Calculated properties

[HSE06+BSE] MgCN2 (space group P63/mmc): binding energy of the lowest zero-momentum exciton = 1.226 eV, n_BSE(589 nm) = 1.897
[r2SCAN+rVV10] Cs6YTe4 (space group No. 186): energy above the convex hull = 18 meV atom⁻¹, cohesive energy = 3.03 eV atom⁻¹, ρ = 4.02 g cm⁻³, formation energy with SOC = -1.298 eV atom⁻¹
[r2SCAN+U+rVV10] C4H8K2N4NiO10 (space group No. 14): bulk modulus K = 29 GPa
[hybrid DFT (HSE06)] orthorhombic Ba2SiO4 (space group Pnma), N on O's site, site 4c at 0.49 0.25 0.58: ZPL position for electron capture by a center of charge 0 = 3.73 eV, lattice relaxation energy for electron capture by the 0 charge state = 1.21 eV, average phonon energy ⟨ħω⟩ for electron trapping at a defect of charge 0 = 59 meV, lower-bound Huang-Rhys factor for capture of an electron by the defect with charge 0 = 20.4, configuration-coordinate crossing-point barrier for electron capture by the 0 charge state = 1.32 eV, luminescence band maximum for radiative capture of an electron by the defect with charge 0 = 2.52 eV
[r2SCAN with HSE06 band edges] scandium selenite (Sc2(SeO3)3) (space group No. 176), zinc substitutional on scandium (ZnSc), growth conditions giving the lowest defect formation energy: formation energy (charge -1, Fermi level at VBM) = 3.10 eV
[r2SCAN+rVV10] C28H22Cl2N4O8Re2 (space group No. 2): energy above the convex hull = 229 meV atom⁻¹, cohesive energy = 5.26 eV atom⁻¹, ρ = 2.24 g cm⁻³, formation energy with SOC = -0.293 eV atom⁻¹
[HSE06 with spin–orbit coupling] ScSbSe3 (space group No. 11), positive charge carriers (holes): S (900 K, doping 1e+18 cm⁻³) = 552 μV K⁻¹, S (900 K, doping 1e+19 cm⁻³) = 368 μV K⁻¹, S (900 K, doping 1e+20 cm⁻³) = 181 μV K⁻¹, S (900 K, doping 1e+21 cm⁻³) = 50 μV K⁻¹
[r2SCAN+rVV10] a-Ta22Ti7.7O70.3 (remark: a learned potential made the glass): constant-volume specific heat (harmonic approximation, 100 K) = 0.140 J/g·K, constant-volume specific heat (harmonic approximation, 150 K) = 0.210 J/g·K, constant-volume specific heat (harmonic approximation, 200 K) = 0.264 J/g·K, constant-volume specific heat (harmonic approximation, 250 K) = 0.305 J/g·K, constant-volume specific heat (harmonic approximation, 300 K) = 0.336 J/g·K, constant-volume specific heat (harmonic approximation, 400 K) = 0.376 J/g·K
[PET-OMAD-S (machine-learned potential)] Zr2Zn2GaGe (space group P-6m2) (remark: without LO-TO splitting): ω_max(Γ) = 266 cm⁻¹
[r2SCAN+rVV10] single-layer MoSSe (S side down) on a molybdenum (100) electrode (remark: the sheet didn't stay whole): unrelaxed work of adhesion = 2.927 J/m^2, equilibrium interlayer distance d_eq = 2.041 Å, work function Φ of the contact = 3.908 eV, VL shift on addition of the two-dimensional layer = 0.375 eV
[DD-RSH-CAM with spin-orbit coupling] wurtz-kesterite Li2ZnSnS4: computed electronic band gap = 4.21 eV; vs experimental value: band gap = 2.87 eV (powder, diffuse reflectance)
[DFT (r2SCAN)] Zr3Ti2Co4 (space group C2/m): V/N = 15.9 Å³/atom
[hybrid DFT (HSE06)] Y2UPuP4 (space group No. 10): computed electronic band gap = 0.00 eV
[DFT (r2SCAN)] FeNi3 (space group No. 59): shear modulus μ = 96.9 GPa, elastic modulus (E) = 252 GPa, negative ratio of transverse to axial strain = 0.30, ρ = 8.89 g cm⁻³, bulk modulus of elasticity = 210 GPa, universal anisotropic index = 0.18
[r2SCAN+rVV10] tantalum diantimonide (001) (C2/m)/zinc selenide (100) (F-43m) interface: shortest film–substrate distance = 2.60 Å, potential step due to the interface dipole = -0.453 eV
[r2SCAN+rVV10] Ba3Bi2 (space group P-3m1): computed electronic band gap = 0.39 eV